Simulation summary

Calculations on Fe4YAs2 (space group P42/mnm) with r²SCAN yield a (ρλ)_max (worst transport axis) of 32.0 ×10⁻¹⁶ Ω m² and a current spin polarization of 23 %.
With r²SCAN, we obtain for CaCuGa (space group Imm2) a single-crystal elastic constant C11 of 130 GPa, a single-crystal elastic constant C12 of 25.2 GPa, a single-crystal elastic constant C13 of 53.1 GPa, a single-crystal elastic constant C22 of 113 GPa, a single-crystal elastic constant C23 of 34.5 GPa and a single-crystal elastic constant C33 of 92.0 GPa.
Calculations on Fe2Cs3F9 (space group P63/mmc) with r2SCAN+U yield an E_above_hull of 0.0 meV atom⁻¹ and a mass density of 4.40 g cm⁻³.
Calculations on PuAuTlTe3 (space group Cmcm) with r2SCAN+rVV10 yield an E(VB) − E(VB−1) in the spin channel of the valence-band maximum of 0.00 eV.
Calculations on neutral antisite S on the Se sublattice in Sn3HfS6Se2 (space group C2/m) (24-atom cell) with DD-r2SCANH yield a calculated widest gap in the density of states around EF of 1.506 eV and a calculated energy separation between the highest filled and lowest empty states of 1.506 eV.
With r²SCAN, we obtain for the Co5Ba5O14(0001) surface (space group P-3m1) a VBM depth below vacuum of 4.57 eV.
Calculations on Ni10CoMn (space group C2/m) with MEAM (force field) (remark: without LO-TO splitting) yield a highest optical phonon frequency at Γ of 320 cm^-1.
Calculations on ThCe4N5H4 (space group I-4) with r²SCAN yield a calculated bandgap energy of 0.19 eV.
With HSE06, we obtain for K4NaF5 (space group R-3m) a calculated smallest valence-to-conduction band separation at the same k-point of 8.19 eV and a calculated SOC-corrected band gap of 8.19 eV.
Calculations on copper(II) niobate (space group C2) (at 300 K) with r²SCAN yield a phonon frequency at which cumulative κ_lat reaches 50% of the total of 70 cm^-1 and a phonon frequency at which cumulative κ_lat reaches 90% of the total of 219 cm^-1.
With r2SCAN+rVV10 with HSE06 band edges, we obtain for Bi vacancy in bismuthinite (Bi2S3) (space group Pnma) (site 4c at 0.01 0.25 0.17) an E(3+/+) - E_VBM of 0.66 eV, an E_CBM - E(3+/+) of 1.33 eV, an E(+/3-) - E_VBM of 1.10 eV and an E_CBM - E(+/3-) of 0.89 eV.
Calculations on Ni on Zr's site in BaZrO3 (space group I4/mcm) with r2SCAN with HSE06 band edges (remark: further charges may be stable) yield a 300 K emission peak width (FWHM) for capture of a CBM electron by the 0 charge state of 0.68 eV.
Calculations on PtNiTl2O6 (space group C2/m) with r2SCAN+U yield a DOS at the Fermi level (SOC included) of 0.02 per eV per atom.
With r²SCAN, we obtain for GaTaSe2 (space group P-6m2) an average Bader volume per Ga atom of 26.9 Å^3, an average Bader volume per Ta atom of 14.0 Å^3 and an average Bader volume per Se atom of 25.1 Å^3.
With PET-OMat-S (machine-learned potential), we obtain for Au2NiMg3 (space group P4/mmm) an elastic stiffness c44 of 54.15 GPa, a Poisson's ratio from the Hill-averaged bulk and shear moduli of 0.327, a polycrystalline longitudinal sound velocity of 3.777 km/s, an aggregate shear-wave velocity VS of 1.914 km/s and a θD from elastic constants of 250.0 K.
Calculations on Sn8Co (space group P-62m) with r²SCAN yield a partial DOS of Co 3d states at EF per eV and Co atom of 0.97, a partial DOS of Sn 5s states at EF per eV and Sn atom of 0.10 and a partial DOS of Sn 5p states at EF per eV and Sn atom of 0.35.
Calculations on LaYSe3 (space group Pnma) with r2SCAN+rVV10 yield an electron effective mass of 0.44 m_0.
With r2SCAN+U, we obtain for Rb5Ce2Cl12 (space group C2/m) a number of electrons in occupied 4p states per Rb atom of 6.0, a centroid of the occupied Rb 4p PDOS (EF = 0) of -9.73 eV, a number of electrons in occupied 5d states per Ce atom of 1.8, a number of electrons in occupied 4f states per Ce atom of 1.0, a centroid of the occupied Ce 4f PDOS (EF = 0) of -0.80 eV and a number of electrons in occupied 3p states per Cl atom of 5.5.
Measurements on unstrained BiVO4 (I41/amd) find a highest zone-centre phonon of 858 cm⁻¹ (Raman). Calculations on tetragonal zircon bismuth vanadium tetraoxide (+0.8% uniaxial strain along [100]) with HSE06 (remark: without LO-TO splitting) yield a highest optical phonon frequency at Γ of 902 cm^-1.
With BEEF-vdW, we obtain for a neutral Rb vacancy in Rb2LiTiCl6 (space group P-3m1) (30-atom cell) a net spin magnetisation per cell of 2.001 μB and a maximum local spin moment of 0.601 μB.
With PBEsol, we obtain for calcium nitride bromide (space group R3m) a min. optical phonon freq. at Γ (imag. as negative) of 88.17 cm^-1, a mean electronic dielectric constant ε∞ of 5.117, an orientation-averaged phonon thermal conductivity at 300 K of 4.758 W/m-K, an in-plane (⊥ c) lattice thermal conductivity at 300 K of 5.774 W/m-K, a lattice thermal conductivity κL along c at 300 K of 2.728 W/m-K and an orientation-averaged phonon thermal conductivity at 300 K for isotopically pure material of 4.813 W/m-K.
Calculations on Nb3C (space group Cmcm) (on the lattice of V3C) with vdW-DF-cx yield a density of states within about 0.2 eV of the Fermi energy of 0.453 states/eV per atom.
With r²SCAN, we obtain for SnLa2S5 (space group Pbam) a splitting of the top two valence bands of 0.11 eV.
Calculations on La3Ag2Ga (space group P-3m1) with r²SCAN yield a Curie–Weiss θ of 46 K.